{"compound": "NaCa2LaO4", "space_group": "P2/m", "method": "HSE", "calculated band gap [eV]": 4.19}
{"compound": "CsScGeS3", "space_group": "P21/m", "system": "at 600 kelvin", "method": "r2SCAN+rVV10", "median free path (heat carriers) [nm]": 4.9, "median speed (heat carriers) [km/s]": 2.0, "median lifetime (heat carriers) [ps]": 3.3}
{"compound": "wurtzite-stannite Cu2CdGeS4", "space_group": "Pmn21", "system": "holes", "method": "r2SCAN + spin-orbit coupling", "remark": "The undoped crystal's own electrons and holes change the coefficient by 10 μV/K or more up to 10¹⁹ per cm³ at 900 K, and the second set's often at heavier doping and lower temperature too. Those values hang on the gap, and on giving electrons and holes the same relaxation time. r2SCAN usually makes a gap too narrow. HSE06 gives these bands a gap of 1.67 eV", "highest power factor over relaxation time (with a coefficient of at least 100 microvolt per K, 300 K) [×10¹⁰ W/(m K² s)]": 9.6}
{"compound": "Ca3PtZn", "space_group": "P21/c", "method": "r²SCAN", "states at Fermi level with spin-orbit coupling [per eV per atom]": 0.61, "cohesive energy with spin-orbit coupling [eV/atom]": 3.10}
{"compound": "LaAgOTe", "space_group": "P4/nmm", "system": "La_Ag defect, at the chemical potential limit most favorable to the defect", "method": "r2SCAN with HSE06 band edges", "formation energy with Fermi level at valence band top (charge +2) [eV]": 1.40, "formation energy with Fermi level at valence band top (charge +1) [eV]": 2.72, "formation energy with Fermi level at valence band top (charge 0) [eV]": 4.30, "formation energy with Fermi level at valence band top (charge -1) [eV]": 5.95, "formation energy with Fermi level at valence band top (charge -2) [eV]": 7.66, "formation energy with Fermi level at valence band top (charge -3) [eV]": 9.72}
{"compound": "Ba2PtAg3", "space_group": "Fmmm", "method": "r²SCAN", "plasma frequency [eV]": 3.53, "rms Fermi velocity [×10⁵ m/s]": 6.17, "resistivity times mean free path [×10⁻¹⁶ Ω m²]": 25.9, "lowest plasma frequency [eV]": 2.83, "highest plasma frequency [eV]": 4.02, "resistivity times mean free path along best axis [×10⁻¹⁶ Ω m²]": 20.1}
{"compound": "orthorhombic SiSe2(100) deposited on hexagonal WSe2(0001)", "method": "r2SCAN+rVV10", "work of separation [J/m²]": 0.16, "shortest distance across [Å]": 3.63, "interface dipole [eV]": -0.06}
{"compound": "face-centered cubic Pd", "system": "biaxially strained by +1.5% in the (111) plane, cell otherwise fixed", "method": "rMS-RPBEl", "density of states within about 0.2 eV of the Fermi level [states/eV per atom]": 2.190, "mean Fermi velocity [10⁵ m/s]": 2.925, "Drude plasma energy (mean over directions) [eV]": 7.199, "Drude plasma energy (in the basal plane) [eV]": 7.105, "Drude plasma energy (along c) [eV]": 7.383, "resistivity times mean free path, ρλ (mean over directions) [10⁻¹⁶ Ω m²]": 4.438, "measured": "unstrained Pd (Fm-3m): plasma energy 5.67 eV (from infrared Drude fit, optical), plasma energy 5.46 eV (Drude fit by eye to infrared optical constants), plasma energy 6.5 eV (crystalline, Drude range up to 0.16 eV, damping 0.16 eV, optical)"}
{"compound": "LiPtIn2", "space_group": "Fm-3m", "method": "r²SCAN", "colour CIELAB (L*)": 73, "colour CIELAB (a*)": -6, "colour CIELAB (b*)": -5, "colour CIELAB (C*)": 8}
{"compound": "CSe2", "space_group": "Cmce", "system": "P = 1.5 GPa", "method": "r2SCAN+D3(BJ)", "remark": "doubtful: two programs disagree under rVV10", "lowest optical phonon at the zone centre (negative if imaginary) [cm⁻¹]": 43.09}
{"compound": "Sr2Au2Bi", "system": "(110) film, about 14 Å thick, orientation given in the ordered crystal's axes, with calcium in place of the outermost strontium", "method": "GGA-PBEsol", "remark": "doubtful", "work function [eV]": 3.12}
{"compound": "TlPbVCl6", "space_group": "P312", "method": "r2SCAN + spin-orbit coupling", "orbital moments (spins along c, V) [μB]": -0.028, "orbital moments (spins along [1 −1 0], V) [μB]": -0.040}
{"compound": "Sr2Au4Zn3Bi", "space_group": "P-4m2", "method": "r²SCAN", "unscreened plasma energy of free electrons [eV]": 4.21, "least unscreened plasma energy over polarisations [eV]": 2.69, "lowest plasmon [eV]": 9.51, "plasmonic quality −ε1/ε2 at 633 nm": 0.76, "sunlight absorbed by an opaque piece [%]": 30, "daylight through a 10 nm film [%]": 27}
{"compound": "Tb3WO6(BO3)", "space_group": "P63", "system": "Si_B defect, at the chemical potential limit most favorable to the defect", "method": "r2SCAN with HSE06 band edges", "formation energy with Fermi level at valence band top (charge +1) [eV]": -0.71, "formation energy with Fermi level at valence band top (charge 0) [eV]": 3.28, "formation energy with Fermi level at valence band top (charge -1) [eV]": 7.30}
{"compound": "La4NiO8", "space_group": "Cmmm", "method": "r2SCAN+U", "volume [Å³/atom]": 13.8}
{"compound": "K5CuSb2", "space_group": "R-3m", "method": "HSE06 + spin-orbit coupling", "undoped Seebeck coefficient with scattering by density of states (900 K) [μV/K]": -750}
{"compound": "L12 TiAl3", "space_group": "Pm-3m", "method": "r²SCAN", "strongest Raman line efficiency [×10⁻⁹ per cm per sr]": 0, "total Raman efficiency [×10⁻⁹ per cm per sr]": 0}
{"compound": "Si3C", "space_group": "P-3m1", "system": "+3% strain applied along the [11-20] axis", "method": "GFN1-xTB (tight binding)", "lowest optical phonon at the zone centre (negative if imaginary) [cm⁻¹]": 55.92}
{"compound": "GeIrO3", "space_group": "P21/c", "method": "r²SCAN", "density [g/cm³]": 10.06, "energy above competing phases [meV/atom]": 84, "cohesive energy [eV/atom]": 5.20, "states at Fermi level [per eV per atom]": 0.28}
{"compound": "LaScCu2", "space_group": "P4/mmm", "method": "r²SCAN", "permittivity at 633 nm (ε1)": -2.3, "permittivity at 633 nm (ε2)": 13}
{"compound": "HfZrNi2Au2Al2", "space_group": "P3m1", "system": "3 + 3 superlattice", "method": "r²SCAN", "volume [Å³/atom]": 16.3}
{"compound": "Y2Sn", "space_group": "Pnma", "method": "r²SCAN", "plasma frequency [eV]": 1.77, "rms Fermi velocity [×10⁵ m/s]": 2.72, "resistivity times mean free path [×10⁻¹⁶ Ω m²]": 45.8, "lowest plasma frequency [eV]": 1.08, "highest plasma frequency [eV]": 2.09, "resistivity times mean free path along best axis [×10⁻¹⁶ Ω m²]": 33.3}
{"compound": "Cr2VSe4", "space_group": "C2/m", "method": "r²SCAN", "calculated band gap [eV]": 0.56}
{"compound": "Tl2PbIn2I6", "space_group": "C2/m", "method": "r2SCAN+rVV10", "mean Bader charge (Tl) [e]": 0.58, "mean Bader charge (Pb) [e]": 1.01, "mean Bader charge (In) [e]": 0.63, "mean Bader charge (I) [e]": -0.57}
{"compound": "PdAu2Sn4", "space_group": "R-3m", "method": "r²SCAN", "elastic constant (C11) [GPa]": 108, "elastic constant (C12) [GPa]": 76.5, "elastic constant (C13) [GPa]": 67.8, "elastic constant (C33) [GPa]": 121, "elastic constant (C44) [GPa]": 13.9, "elastic constant (C14) [GPa]": -0.5}
{"compound": "La5Ag2Si2", "space_group": "Cmce", "method": "r²SCAN", "mean Bader charge (La) [e]": 1.22, "mean Bader charge (Ag) [e]": -1.43, "mean Bader charge (Si) [e]": -1.63}
{"compound": "Ac3Re2O10", "space_group": "C2/m", "method": "r²SCAN", "electron effective mass [m_e]": 3.10}
{"compound": "Heusler ScPd2In", "space_group": "Fm-3m", "method": "r²SCAN", "elastic constant (C11) [GPa]": 165, "elastic constant (C12) [GPa]": 116, "elastic constant (C44) [GPa]": 65.8}
{"compound": "Ba2ZnGa", "space_group": "P21/m", "method": "r²SCAN", "volume [Å³/atom]": 34.4}
{"compound": "Sr4Sn3VO12", "space_group": "Fmmm", "method": "HSE", "calculated band gap with spin-orbit coupling [eV]": 2.75}
{"compound": "monolayer h-BN on Rh(100)", "method": "r2SCAN+rVV10 with HSE06 band edges", "electron barrier [eV]": 2.671, "hole barrier [eV]": 2.95}
{"compound": "Y2Ni5Zn5", "space_group": "Pmmm", "method": "r²SCAN", "resistivity times mean free path along worst axis [×10⁻¹⁶ Ω m²]": 17.6}